Calculated properties

Calculations on K<sub>2</sub>CuAlC<sub>6</sub> (potassium copper aluminum carbide) (Imma) with r2SCAN meta-GGA yield a formation energy from the elements of 0.27 eV per atom.
With r2SCAN meta-GGA, we obtain for AuIn<sub>4</sub> intermetallic (I4/mmm) a formation energy from the elements of -0.06 eV per atom.
Calculations on tantalum pentoxide (Cmmm) with r2SCAN meta-GGA yield a formation energy from the elements of -3.08 eV per atom. When Ta2O5 (phase not stated) is measured, the formation enthalpy is -2060 kJ/mol.
With r²SCAN+rVV10, we obtain for HgTlSb (P63/mmc) a formation energy from the elements of 0.12 eV per atom.
With r²SCAN+D4, we obtain for BiAuBr<sub>6</sub> (bismuth gold bromide) (C2/c) a formation energy from the elements of -0.48 eV per atom.
With r2SCAN meta-GGA, we obtain for YPd2Ga3 (P6/mmm) a formation energy from the elements of -0.79 eV per atom.
Calculations on LiSmSe2 (I4_1/amd) with r2SCAN meta-GGA yield a formation energy from the elements of -1.93 eV per atom.
With r2SCAN meta-GGA, we obtain for LiNi8 (I4/mmm) a formation energy from the elements of 0.04 eV per atom.
With DFT (PBE), we obtain for W<sub>7</sub>Ti intermetallic (Pm-3) a formation energy from the elements of 0.09 eV per atom.
With r²SCAN+rVV10, we obtain for ArBiCl3 (R3m) a formation energy from the elements of -0.93 eV per atom.
With r²SCAN+D4, we obtain for hydrogen silsesquioxane (R-3) a formation energy from the elements of -1.93 eV per atom.
With HSEsol, we obtain for CsNbI<sub>4</sub>Cl<sub>2</sub> (Cm) a formation energy from the elements of -1.06 eV per atom.
With r²SCAN+U, we obtain for CdCl2-type cobalt chloride a formation energy from the elements of -1.07 eV per atom. When it is measured, the formation enthalpy is -313 kJ/mol (298 K, assessed thermochemical data).
Calculations on PtBe intermetallic (P4/mmm) with DFT (PBE) yield a formation energy from the elements of -0.74 eV per atom.
With r²SCAN+U+rVV10, we obtain for InCrF<sub>5</sub> (indium chromium fluoride) (C2/c) a formation energy from the elements of -2.72 eV per atom.
Calculations on Ga3Si5P2 (R3m) with r2SCAN meta-GGA yield a formation energy from the elements of -0.18 eV per atom.